Calculated properties

L12 Al₃Y; BEEF-vdW; formation enthalpy -0.42 eV per atom; vs measured: Al3Y (P63/mmc): formation enthalpy -186 kJ/mol (at 298 K, by high-temperature Calvet calorimetry)
Cs₆OTe₂ (space group Fm3̄m, cubic); r2SCAN+rVV10; formation enthalpy -1.30 eV per atom
NiMnCrO4 (space group Imma); r2SCAN+U; formation enthalpy -1.86 eV per atom
FeNiKF₆ (space group P4mm, tetragonal); r2SCAN+U; formation enthalpy -2.62 eV per atom
BeSrPH (space group P3m1, trigonal); r²SCAN; formation enthalpy -0.87 eV per atom
HgLiKS₂ (space group P3m1, trigonal); r²SCAN; formation enthalpy -1.00 eV per atom
NiBO3 (space group R-3); r2SCAN+rVV10; formation enthalpy -1.82 eV per atom
ZrInS₂ (space group P6₃/mmc, hexagonal); r²SCAN; formation enthalpy -1.29 eV per atom